C$_3$HfZr$_2$ (P-3m1), pH: 7 | a Pourbaix diagram (r²SCAN, with tabulated energies of ions and oxides) | Pourbaix decomposition energy at pH 7 and 1.23 V: 6.66 eV/atom | dissolved plus gaseous atom fraction on an O- and H-free basis (pH = 7, E = 1.23 V): 50 % | volume of oxygen-bearing solid decomposition products relative to the original volume at 1.23 V and pH 7: 1.4
ferroelectric orthorhombic HfO$_2$, pH: 7 | a Pourbaix diagram (r²SCAN, with tabulated energies of ions and oxides) | Pourbaix decomposition energy at pH 7 and 1.23 V: 0.00 eV/atom | dissolved plus gaseous atom fraction on an O- and H-free basis (pH = 7, E = 1.23 V): 0.00 % | volume of oxygen-bearing solid decomposition products relative to the original volume at 1.23 V and pH 7: 0.0